Computed values

Ba₃Si₆N₂O₁₂ (P3̄), substitutional C on the N site (CN), substitution level 1/4 by HSE06 → lattice parameter along the a axis 7.569 angstrom, c-axis lattice parameter 6.507 angstrom, ⟨dNN⟩ (dopant site, 3-fold coordination) 1.809 angstrom, volume change per atom 0.935 %
CuGaSi₂N₄ (Pc) by r²SCAN → cell volume per atom 10.1 Å^3/atom
Rb₃Tl₃PuBr₈ (R3̄m) by r2SCAN+U → Vzz(Rb) -1.78 ×10²¹ V/m², ηQ(Rb) 0.87, modulus of the rubidium nuclear quadrupole coupling e²Qq/h 5.75 MHz, max. NQR freq. (Rb) 3.22 MHz, Vzz(Tl) 3.33 ×10²¹ V/m², ηQ(Tl) 0.27
BeNi₂Si (P4/mmm) by PBEsol → lowest q = 0 optical phonon frequency ν_opt (minus sign if imaginary) 155.2 1/cm
Ti₂Co₂SnTe (P4̄m2), temperature: 300 by r2SCAN+rVV10 → phonon thermal conductivity κph in the direction where it is highest, from the Boltzmann equation with r2SCAN at room temperature 21.01 W/(m K), directionally averaged lattice thermal conductivity κl at room temperature for a monoisotopic composition (Peierls–Boltzmann equation, r2SCAN) 21.43 W/(m K), four-phonon scattering fraction for heat-carrying modes at room temperature from the Boltzmann transport equation with r2SCAN 3.3 %, Λ at κ_cum/κL = 0.5 (r2SCAN phonon BTE, 300 K) 82.7 nm, κL along a at room temperature (BTE, r2SCAN) 21.01 W/(m K), BTE-calculated b-direction phonon thermal conductivity κph at room temperature in r2SCAN 21.01 W/(m K)
(010)-oriented C₂H₇GdO₈S surface (P1̄), top layer H (out of HO), then C (out of CH₂O), H₂O (out of CH₂O), H, C, O (out of HO) and H by r2SCAN+rVV10 → energy of occupied surface states above the valence band maximum 0.19 eV, tensile surface stress τ averaged over in-plane directions 0.5 N/m
Ba₇H₁₂Cl₂ (P6̄) by r²SCAN → electron effective mass in the ab plane 6.5 m₀, electron effective mass along the c axis 0.70 m₀
Sc₃Se₂S₂ (C2/m) by r²SCAN → dNN(Sc–S) 2.54 angstrom, dNN(Sc–Se) 2.72 angstrom
Ba₂SrGe (Cmcm) by r2SCAN+rVV10 → modulus of the strontium nuclear quadrupole coupling e²Qq/h 67.9 MHz, max. NQR freq. (Sr) 11.3 MHz, Vzz(Ge) -5.74 ×10²¹ V/m², ηQ(Ge) 0.75, modulus of the germanium nuclear quadrupole coupling e²Qq/h 27.2 MHz, max. NQR freq. (Ge) 4.32 MHz
ordered NiGe₀.₂₅Si₀.₇₅ (P4mm) by GFN1-xTB (tight binding) → lowest q = 0 optical phonon frequency ν_opt (minus sign if imaginary) 22.46 1/cm
La₂CuIrO₆ (P2₁/c) by HSE06 → maximum absolute site-projected moment within Cu spheres 0.75 Bohr magnetons, maximum absolute site-projected moment within Ir spheres 0.55 Bohr magnetons [measured: La2CuIrO6 (triclinic double perovskite, P-1): ordered moment 0.69 μB (for Cu, 1.6 K, neutron powder diffraction), ordered moment 0.45 μB (for Ir, 1.6 K, neutron powder diffraction)]
Al₄NAs₃ (C2), neutral vacancy on the As sublattice (VAs) (site 2 of 2), 48-atom simulation cell, with respect to the elemental phases by BEEF-vdW (remark: doubtful: it includes the strain energy of another functional's geometry) → formation enthalpy 0.86 eV